Computed values

formula, space group, method, estimated Stokes shift of Ce³⁺ [eV], estimated width of each of Ce³⁺'s two emission bands at 300 K [meV]
Ba2CaZrH2O4, P4/mbm, an estimate of Ce³⁺'s light (PBEsol ΔSCF and a learned potential's force constants), 0.53, 379